Calculated properties

Ag₆BiF₁₂ in R3̄ by DFT-HSE06 -> calculated Eg^dir 0.20 eV
BaRhRuO₆ in P312, (0001) facet, terminated by half a layer of Ba, with 3 O beneath by DFT-r2SCAN -> tensile surface stress τ averaged over in-plane directions -0.6 N/m
Ni₁₄IrPt in Amm2 by r2SCAN + SOC -> spin-only saturation magnetization μ₀M_s 0.72 T
zinc gallium oxide spinel by DFT (LDA) (remark: without LO-TO splitting) -> highest phonon wavenumber at q = 0 (without LO–TO splitting) 706 1/cm [lab value: highest zone-centre phonon = 714 cm⁻¹ (Raman)]
LiUVO₆ in P1̄ by DFT-r2SCAN -> minimum vanadium–oxygen bond distance d_min 1.69 Å, minimum uranium–oxygen bond distance d_min 1.81 Å, minimum lithium–oxygen bond distance d_min 1.95 Å
Co6Pd3Se8 in R-3m, double counting: fixed, bands: r2scan, kelvin: 600 by r2SCAN+DMFT at 600 K with a fixed double counting -> relative DMFT spectral weight of the magnetic ions at the poorer gap edge (taken as 0 for no gap or a gap set by a wide band) 0.00 %
Cu₂InAlSe₄ in I4̄ by HSE06 + SOC -> intrinsic Seebeck coefficient at 900 K with DOS scattering -775 uV/K
Zr5Sn3O in P63/mcm by DFT-r2SCAN -> V/N 19.8 Å^3/atom
Sr₆HfO₈ in Fm3̄m by PET-OMAD-S (machine-learned potential) -> lowest zone-center optical phonon frequency (negative if imaginary) 69.38 1/cm, average lattice thermal conductivity at room temperature 4.431 W m⁻¹ K⁻¹, average lattice thermal conductivity of the isotopically pure crystal at room temperature 4.440 W m⁻¹ K⁻¹
LaCrGe₃ in P6₃/mmc by DFT-r2SCAN -> bulk modulus B0 78 GPa
Co3O2F4 in P21/c, at 600 K by r2SCAN+U -> lattice contribution to the thermal conductivity 3.7 W m⁻¹ K⁻¹, kL (no isotope scattering) 3.7 W m⁻¹ K⁻¹, lattice contribution to the thermal conductivity with 100 nm grains 3.3 W m⁻¹ K⁻¹, thermal diffusivity due to phonons 1.0 mm²/s, isochoric heat capacity Cv 3.62 MJ/(m³ K), anharmonic phonon line width in % of frequency (heat-capacity-weighted average) 4.5
BeSiAsP in I2₁2₁2₁, vacancy on the P sublattice (V_P) by DD-RSH-CAM -> (+/0) thermodynamic transition level above the valence band edge 0.90 eV, (+/0) thermodynamic transition level below the conduction band edge 0.69 eV, (0/-) thermodynamic transition level above the valence band edge 1.44 eV, (0/-) thermodynamic transition level below the conduction band edge 0.15 eV